| Crystal | Symmetry | System | Theory | Remark | Result | experiment |
|---|---|---|---|---|---|---|
| SrMgPt2Sn | I-4m2, tetragonal | (100) face, t_film = 6.5 Å | hybrid DFT (HSE06) | - | DOS near EF (about ±0.2 eV) 0.410 states/eV per atom | - |
| alpha-LiAlSi2O6 | - | - | HSEsol | - | bulk modulus B 150 GPa | bulk modulus = 145 GPa (resonant ultrasound spectroscopy) |
| Mn2FeAuN | P4/mmm | - | DFT (r2SCAN) | - | iron electric field gradient (EFG) asymmetry parameter 0.00 | - |
| Mg2HfO4 | C2/m, monoclinic | at T = 300 K | DFT (r2SCAN) | - | frequency below which phonons contribute 50% of κL in 100 nm grains 97 cm⁻¹; frequency below which phonons contribute 90% of κL in 100 nm grains 373 cm⁻¹ | - |
| cotunnite-type CaH2 | Pnma, orthorhombic | silver substituting for calcium | r²SCAN with HSE06 band edges | further charges may be stable | ZPL (e⁻ capture at q = +1) 2.28 eV; relaxation energy E_rel (electron capture, initial charge +1) 1.44 eV; average phonon energy for electron capture in charge state +1 98 meV; classical energy barrier to non-radiative electron capture by the defect in charge state +1 0.12 eV | - |
| C14H8Br2 | P21 | - | r²SCAN+rVV10 | - | elastic stiffness C11 21.8 GPa; elastic stiffness C12 8.1 GPa; elastic stiffness C13 8.3 GPa; elastic stiffness C22 16.2 GPa; elastic stiffness C23 8.0 GPa; elastic stiffness C33 30.1 GPa | - |
| Ge2Br3F | C2/m, monoclinic | - | r²SCAN+rVV10 shifted to the HSE06 gap | - | static refractive index n(0) 2.12; optical dielectric constant 4.50; n at 589 nm 2.23; long-wavelength Δn 0.316; double refraction for 589 nm light 0.389; Abbe coefficient 13 | - |
| Sc4O3N | R-3m, rhombohedral | spin-paired calculation | DFT (r2SCAN) | - | cell volume per atom 11 Å³ per atom | - |
| La5MgGa4 | P4/mmm, tetragonal | - | DFT (r2SCAN) | metallic, and in good metals electrons carry most of the heat | ratio of bulk to shear moduli (K/G) 1.99; speed of longitudinal sound waves 3.71 km s⁻¹; shear-wave speed cs 2.04 km s⁻¹; average sound velocity 2.27 km s⁻¹; Debye temperature 223 K; minimum lattice thermal conductivity κ_min 0.47 W/m·K | - |
| Hf2Mn | P-3m1, trigonal | - | DFT (r2SCAN) | - | N(EF) with SOC 0.40 per eV per atom; cohesive energy per atom with spin-orbit coupling (SOC) 5.01 eV/atom | - |
| C9H14ClNO4S2 | P-1, triclinic | - | r²SCAN+rVV10 | - | convex hull distance ΔE_hull 210 meV atom⁻¹; cohesive energy of the solid 4.42 eV/atom; D_calc 1.68 g/cm^3 | - |
| Co3RuSb12 | R-3, rhombohedral | - | DFT (r2SCAN) | - | shortest Co–Sb bond length 2.52 Å; shortest Ru–Sb bond length 2.61 Å | - |
| Ca3LaAl8 | R3m, rhombohedral | - | DFT (r2SCAN) | - | real part of the relative permittivity at 633 nm -5.2; ε″(633 nm) 22 | - |
| Ba6ThO8 | Fm-3m | - | DFT (r2SCAN) | - | optical dielectric constant 3.57; lowest optical phonon frequency ω_opt(Γ) 25 cm⁻¹; highest zone-centre vibrational frequency including the LO shift 530 cm⁻¹ | - |
| Zr5CuBi3 | P63/mcm | - | r²SCAN, from the optical spectrum | - | intraband plasma energy ħω_p 2.83 eV | - |
| Zr9N10 | P6_3/mmc, hexagonal | - | DFT-PBEsol | - | D_calc 7.04 g/cm^3; ΔE vs. competing phases 64 meV atom⁻¹; DOS(EF) 0.21 per eV per atom | - |